monoclinic TiHfY2O7 [Cm, No. 8]; MACE-MPA-0 (machine-learned potential); volume: 15.9 Å³ per atom
tetragonal ordered Ta0.5Nb0.5 [P4/nmm, No. 129]; r2SCAN meta-GGA; formation energy: 0.00 eV per atom
triclinic Tl4TeO3 [P-1, No. 2]; r2SCAN+rVV10; magnetic moment: 0.00 μB per atom
double perovskite Ba2CdWO6 [Fm-3m]; r2SCAN meta-GGA; density: 7.57 g/cm³; energy above competing phases: -30 meV/atom; cohesive energy: 5.66 eV/atom
MnThN3 [Pm-3m]; r2SCAN meta-GGA; volume: 11.1 Å³ per atom
tetragonal PtNaCs2H5 [P4/mmm, No. 123]; r2SCAN+rVV10; density: 4.90 g/cm³; energy above competing phases: 27 meV/atom; cohesive energy: 2.69 eV/atom
monoclinic BiCdO2Cl [P21/m, No. 11], 2D slab, 2 monolayers; MACE-MPA-0+D3(BJ) (machine-learned potential); cleavage energy: 0.93 J/m²
rhombohedral AlSbO3 [R-3, No. 148]; r2SCAN meta-GGA; formation energy: -2.38 eV per atom
CuPt-ordered Ga0.5Al0.5As; optB86b-vdW; calculated band gap: 0.76 eV
Pb2ScSbO6 [R3]; r2SCAN meta-GGA; electron effective mass: 0.40 electron masses
WSeICl2 [Immm]; r2SCAN+rVV10; density: 5.73 g/cm³; energy above competing phases: -20 meV/atom; cohesive energy: 3.80 eV/atom
4H-Ag [P63/mmc], (0001) surface, 7.2 Å film; RPBE; density of states within about 0.2 eV of the Fermi level: 0.306 states/eV per atom
tetragonal LiKTe [P4/nmm, No. 129]; r2SCAN meta-GGA; volume: 30.0 Å³ per atom; vs measured: volume = 30.12 Å³/atom (diffraction)
orthorhombic W4CeB5 [Cmcm, No. 63]; GGA-PBE; density: 12.85 g/cm³; energy above competing phases: 38 meV/atom; cohesive energy: 7.30 eV/atom; states at Fermi level: 0.63 per eV per atom
Sr3SnTe4 [I4/mmm], gap: HSE06, wavelength: 589, thickness: 500; r2SCAN with spin-orbit coupling, by independent particles and with the shift to HSE06's gap, where absorption reaches 1 per μm; photon energy at which absorption reaches 1 per μm with spin-orbit coupling: 1.25 eV
hexagonal PbTi2C [P63/mmc, No. 194]; r2SCAN+rVV10; formation energy: -0.71 eV per atom
monoclinic indium(II) sulfide [C2/m, No. 12], 2D slab, 3 monolayers; PBE+D3(BJ); cleavage energy: 0.58 J/m²
cubic Ta4GaTe4Se4 [F-43m, No. 216]; GGA-PBE; formation energy: -0.41 eV per atom
PbF4 [I4/mmm]; r2SCAN+rVV10; density: 6.66 g/cm³; energy above competing phases: 33 meV/atom; cohesive energy: 3.40 eV/atom; vs measured: density = 6.7 g/cm³ (293 K), cohesive energy = 3.02 eV per atom (heats of formation)
cubic NiSrO2 [Fd-3m, No. 227]; r2SCAN+U; holes' least distance to the next band, among the states near their edge: 0.03 eV; hole mass in the lightest direction: 1.82 mₑ; hole mass in the heaviest direction: 1.82 mₑ; holes' distance to the next band at their edge: 0.08 eV; distance from the electrons' edge to the other spin's: 0.08 eV; distance from the holes' edge to the other spin's: 0.52 eV
double perovskite MoMnBa2O6; r2SCAN+U+rVV10; magnetic moment: 0.00 μB per atom
Tl2HgO2 [P21/c]; rev-vdW-DF2; density: 9.28 g/cm³
rhombohedral TaSrN2 [R-3m, No. 166]; r2SCAN, for the best-conducting or the mean polarisation; photon energy at which transitions between bands give an ε2 of 1 for the best-conducting or the mean polarisation: 0.73 eV
triclinic VKTeO5 [P-1, No. 2]; r2SCAN meta-GGA; electron self-trapping energy: 1.16 eV; depth of the self-trapped electron's level: 2.42 eV; depth of the level of an electron self-trapped on V: 2.42 eV
YRhH3 [Pm-3m]; GGA-PBEsol; magnetic moment: 0.00 μB per atom
BeVO2(PO4) [P1]; r2SCAN meta-GGA; density: 2.75 g/cm³; energy above competing phases: 5 meV/atom; cohesive energy: 5.78 eV/atom
hexagonal IrOs [P-6m2, No. 187], non-spin-polarized; r2SCAN meta-GGA; volume: 14.1 Å³ per atom
trigonal Al2Rb2Sb2O7 [P-3m1, No. 164]; r2SCAN meta-GGA; highest vibration at Γ, without the longitudinal shift: 1008 cm⁻¹; strongest Raman line between 120 and 400 cm⁻¹: 232 cm⁻¹; scattering efficiency of the strongest Raman line between 120 and 400 cm⁻¹: 34.6 10⁻⁹ per cm and steradian; scattering efficiency of all the Raman lines between 120 and 400 cm⁻¹, longitudinal ones aside: 69.4 10⁻⁹ per cm and steradian; share of the strongest Raman line between 120 and 400 cm⁻¹ in the spectrum's area: 12 %
WMoO6 [Pm], sheet, 2 layers; rev-vdW-DF2; cleavage energy: 0.32 J/m²
trigonal TiHfCN [P3m1, No. 156]; r2SCAN meta-GGA; resistivity times mean free path, ρλ (in the basal plane): 19.33 10⁻¹⁶ Ω m²; resistivity times mean free path, ρλ (along c): 8.200 10⁻¹⁶ Ω m²
orthorhombic Zn6Ni2La3 [Immm, No. 71]; GGA-PBE; magnetic moment: 0.00 μB per atom
tetragonal AlPtNi [I4mm, No. 107]; GGA-PBEsol; density of states within about 0.2 eV of the Fermi level: 0.437 states/eV per atom; mean Fermi velocity: 5.197 10⁵ m/s; shear modulus (Hill average): 74.46 GPa; Young's modulus (Hill average): 199.5 GPa; elastic constant C11: 276.5 GPa; elastic constant C12: 167.4 GPa